Computed values

Formula	Symmetry	System	lab value	Theory	Remark	Result
Ta₃Mo	#71	-	-	r²SCAN	-	D(EF) 0.88 per eV per atom
Sc₄Pd₄Pt₅	#87	-	-	r²SCAN	-	EFG tensor eigenvalue Vzz for Sc -1.62 ×10²¹ V/m²; EFG asymmetry parameter η at the Sc site 0.29; Sc quadrupolar coupling magnitude 8.63 MHz; Sc NQR frequency ν_NQR (highest line) 1.83 MHz; EFG tensor eigenvalue Vzz for Pd 6.11 ×10²¹ V/m²; EFG asymmetry parameter η at the Pd site 0.65
TaV₂SiC₄	#156	+2% biaxial strain in the (10-10) plane, other dimensions held	-	HISS	-	density of states within about 0.2 eV of the Fermi energy 0.385 states/eV per atom; E_strain 15.01 meV per atom; mean in-plane stress σ∥ (positive = tensile) 10.01 GPa
film of HfSi on Si(110)	-	-	-	r²SCAN	-	energy per unit interface area 1.43 J/m²
Mg₄V₂O₉	#165	at 600 K	-	r²SCAN	-	phononic part of the thermal conductivity 2.8 W/(m K); κL (isotopically pure) 2.8 W/(m K); phonon thermal conductivity for a grain size of 100 nm 2.6 W/(m K); thermal diffusivity due to phonons 0.73 mm²/s; constant-volume heat capacity 3.82 MJ/(m³ K); heat-capacity-weighted anharmonic linewidth (% of frequency) 6.7
ZrTiS₆	#6	-	-	r²SCAN+rVV10	-	avg. Bader charge (Zr) 2.10 e; avg. Bader charge (Ti) 1.81 e; avg. Bader charge (S) -0.65 e
ZnTiWO₆	#163	-	-	r²SCAN	-	O quadrupolar coupling magnitude 2.02 MHz; O NQR frequency ν_NQR (highest line) 0.583 MHz
CuMg5O6	C2/m	-	-	r²SCAN shifted to the HSE06 gap	-	direct-transition absorption onset at α = 1 × 10⁴ cm⁻¹ 3.67 eV; calculated energy difference ΔE (absorption onset minus band gap) 0.04 eV; direct-transition absorption onset at α = 10 × 10⁴ cm⁻¹ 4.49 eV; coefficient of direct absorption for 589 nm light 0.00 per μm; ideal solar conversion efficiency of a 0.5 micron thick PV cell without phonon-assisted absorption 0.4 %
Cu₂CdVS₂Se₂	#42	on the lattice of Cu2CdSnS2Se2	-	SevenNet-0 (machine-learned potential)	-	lowest q = 0 optical phonon frequency ν_opt (minus sign if imaginary) 51.74 1/cm
CsK₂F₃	#164	-	-	r²SCAN shifted to the HSE06 gap	-	refractive index extrapolated to infinite wavelength 1.45; optical permittivity ε_opt 2.11; n(589 nm) 1.46; long-wavelength birefringence 0.005; optical birefringence at 589 nm 0.005; V-number 86
Gd₃BiO₇	#63	-	-	r²SCAN	-	maximum spin moment within an atomic sphere 6.89 Bohr magnetons; average spin splitting within 1 eV below the valence band maximum 0.010 eV; mean spin-splitting energy over the first 1 eV of the unoccupied bands 0.002 eV
ScRh₄Sn₆	#121	-	-	r²SCAN	-	volume-normalized absorption cross section of a small nanosphere in water (400–700 nm) 11 μm²/μm³; volume-normalized absorption cross section of a small nanosphere in water (700–1350 nm) 5.5 μm²/μm³
corundum-type In₂S₃	-	+4.5% shear strain between [0001] and [1-100]	unstrained In2S3 (β, I41/amd): smallest direct gap = 2.03 eV (300 K, optical)	GW (G₀W₀@LDA)	-	calculated minimum direct band gap 1.396 eV
SrAgScS₃	#11	holes in the valence band	-	r²SCAN + spin-orbit coupling	The undoped crystal's own electrons and holes change the coefficient by 10 μV/K or more up to 10¹⁸ per cm³ at 900 K, and the second set's often at heavier doping and lower temperature too. Those values hang on the gap, and on giving electrons and holes the same relaxation time. r2SCAN usually makes a gap too narrow. HSE06 gives these bands a gap of 1.61 eV	S at carrier concentration 1e+18 cm⁻³ and T = 600 K 615 uV/K; S at carrier concentration 1e+19 cm⁻³ and T = 600 K 418 uV/K; S at carrier concentration 1e+20 cm⁻³ and T = 600 K 225 uV/K; S at carrier concentration 1e+21 cm⁻³ and T = 600 K 54 uV/K
SrZnO2	Pnma	-	-	GGA-PBEsol	-	ε∞ (isotropic average) 4.317; directionally averaged long-wavelength refractive index 2.078
Cs2Hg(NO3)2	C2/m	-	-	r²SCAN	-	formation energy from the elements -0.93 eV per atom
Cs₂CoCl₄	#62	-	-	r²SCAN+U+rVV10	-	elastic modulus c44 5.9 GPa; elastic modulus c55 6.7 GPa; elastic modulus c66 7.5 GPa
Na₆SbF₁₂	#148	-	-	r²SCAN	-	magnetic moment 0.05 μB per atom
HfZr₂Pt₂NiAl₃	#46	-	-	OFR2	-	density of states within about 0.4 eV of the Fermi energy 0.421 states/eV per atom
MnSc₃O₇	#4	-	-	r²SCAN+U	-	shear modulus μ 95.8 GPa; Young's modulus E 245 GPa; Poisson's ratio ν 0.28; ρ 4.27 g/cm³; K 183 GPa; universal anisotropy index (5G_V/GR + KV/KR − 6) 0.11
ZnCdSe2	P4/mmm	-	ZnCdSe2 (alloy, F-43m): band gap = 2.1 eV (experimental value quoted from Adachi's 2009 compilation)	GGA-PBEsol	-	calculated Eg 0.00 eV
NiTa₄S₈	#194	-	-	r²SCAN	-	elastic modulus c11 230 GPa; elastic modulus c12 66.9 GPa; elastic modulus c13 26.0 GPa; elastic modulus c33 118 GPa; elastic modulus c44 42.9 GPa
Ir₂SbAsTe₂	#6	-	-	r²SCAN	-	calculated Eg 0.00 eV
Sr3CaO4	Cmmm	La on Sr's site, site 4f at 0.25 0.25 0.5	-	HSE	-	ε(1+/0) − Ev 4.79 eV; Ec − ε(1+/0) 0.02 eV